Computed values

Within r²SCAN, Nb6HfMg2O11(10-10) surface in P-3m1 (another termination) is found to have a surface formation energy of 1.73 J m⁻².
Within r²SCAN, the (110) surface of Ti in Fm-3m (14.3 Å film) is found to have a density of states within about 0.2 eV of the Fermi energy of 1.362 states/eV per atom.
Measurements on unstrained RuAl (Pm-3m) find a Poisson's ratio of 0.28 (polycrystal, experimental column of Table 8). RuAl in P6_3/mmc (at the lattice parameters of AlCu) was studied in PBEsol, where its orientation-averaged ρλ product equals 6.660 10⁻¹⁶ Ω m², its ρ0λ within the basal plane equals 9.332 10⁻¹⁶ Ω m², its (ρλ)_c equals 4.235 10⁻¹⁶ Ω m², its Poisson's ratio (Voigt–Reuss–Hill average) equals 0.294, its isotropic aggregate VP equals 7.091 km/s and its polycrystalline transverse sound velocity equals 3.833 km/s.
In experiments on ZnSe (F-43m), the electron mass is 0.17 m_e. Within GLLB-SC, ZnSe (zinc monoselenide) is found to have an electron effective mass m* of 0.12 m_0.
Measurements on unstrained ZnO (P63mc) find a volume of 11.90 Å³/atom (298 K, diffraction). ZnO (zinc monoxide) ((0001) plane strained biaxially by +2.4%) was studied in LDA, where its V/N equals 11.7 Å3/atom.
CuLi3 in Pm-3m was studied in r²SCAN (remark: doubtful), where its mean carrier speed at the Fermi energy equals 7.001 10⁵ m/s.
W2ThYN6 in Imm2 was studied in r²SCAN, where its magnetization M equals 0.00 μ_B/atom.
PbBa3Se4 in Pm-3m was studied in LDA, where its V/N equals 32.7 Å3/atom.
Within r²SCAN, La2Ce3P4Te in R-3m is found to have a theoretical density of 5.61 g/cm^3, an energy relative to competing phases of 5 meV per atom, a cohesive energy of the solid of 5.38 eV atom⁻¹ and a density of states at the Fermi energy of 0.50 per eV per atom.
Within PBE, Au deposited on strained Pd(100) (ε = −2%) at 305 K with a flux of 0.1 ML/s is found to have a terrace migration energy Em of 0.553 eV and a step-down barrier E_down of 0.483 eV.
Measurements on PbSiO3 (monoclinic, P2/c) find a density of 6.49 g/cm³ (293 K). Within r²SCAN, PbSiO3 (lead(II) metasilicate) in P2_1/c is found to have a theoretical density of 6.08 g/cm^3, an energy relative to competing phases of 27 meV per atom and a cohesive energy of the solid of 5.54 eV atom⁻¹.
PtHfSi in F-43m ((111) plane strained biaxially by +0.75%) was studied in vdW-DF-cx, where its theoretical minimum vertical band gap equals 2.049 eV.
CsZn4As3 in P4/mmm was studied in r²SCAN+rVV10, where its bulk modulus equals 42 GPa.
TlMnF4 in P-1 was studied in r²SCAN+U+rVV10, where its theoretical smallest direct band-gap energy Eg,dir equals 2.33 eV.
Al2PbTe4 in P4/nbm was studied in r²SCAN+rVV10, where its heat of formation equals -0.51 eV atom⁻¹.
Within r²SCAN, FeTiLiH6 in F-43m is found to have a theoretical density of 3.36 g/cm^3, an energy relative to competing phases of 30 meV per atom and a cohesive energy of the solid of 3.05 eV atom⁻¹.
Within r²SCAN, PrK3S3 in R-3c is found to have a heat of formation of -1.74 eV atom⁻¹.
CsSb in P212121 was studied in r²SCAN+rVV10, where its elastic shear modulus equals 5 GPa and its E-modulus equals 14 GPa.
In experiments on BiBaO2I (Cmcm), the volume is 24.69 Å³/atom (diffraction). Within PBE, BiBaO2I in Cmcm is found to have a V/N of 26.3 Å3/atom.
Sn2Pt2Ac in I4/mmm was studied in r²SCAN, where its V/N equals 23.6 Å3/atom.
YNi4Sn in P6/mmm was studied in r²SCAN, where its highest magnetic moment on any atom equals 0.20 μB, its saturation magnetization equals 0.07 T, its absolute value of the spin polarization at EF equals 3 % and its energy of the lowest non-ferromagnetic order relative to the ferromagnetic state equals 2 meV per magnetic atom.
A sheet of CdGeI4 in Pm (1 layer) was studied in PBE+D3(BJ), where its energy of cleavage equals 0.22 J m⁻².
Hg3P2Cl2 in C2/m was studied in G0W0 with spin-orbit coupling, where its theoretical Eg equals 1.85 eV.
Within the Bethe-Salpeter equation (on r²SCAN's bands), α-strontium monouranate is found to have a BSE-calculated electron–hole binding energy of the lowest-lying spin-singlet exciton of 0.713 eV, a splitting between the lowest singlet and the lowest bright exciton of 43 meV, a total oscillator strength of the lowest bright exciton of 6.24 per nm³ and a ΔEST of 296.9 meV.